Q: What does an estimate of Ce³⁺'s light (r²SCAN+U ΔSCF and a learned potential's force constants, scaled to measurement) give for CsBaI3 (Pnma, No. 62)?
A: The estimated energy of Ce³⁺'s 5d-4f emission is 3.19 eV.

Task: estimate the an estimate of Ce³⁺'s light (r²SCAN+U ΔSCF and a learned potential's force constants, scaled to measurement) result for Sr4SnO6 (R-3c, No. 167).
Answer: estimated energy of Ce³⁺'s 5d-4f emission 2.22 eV

Q: What does an estimate of Ce³⁺'s light (r²SCAN+U ΔSCF and a learned potential's force constants, scaled to measurement) give for La3AlO6 (Cmc21)?
A: The estimated energy of Ce³⁺'s 5d-4f emission is 2.52 eV.

Task: estimate the an estimate of Ce³⁺'s light (PBEsol ΔSCF and a learned potential's force constants, scaled to measurement) result for Li2CaMgAl2N4 (P-1, No. 2).
Answer: estimated energy of Ce³⁺'s 5d-4f emission 1.76 eV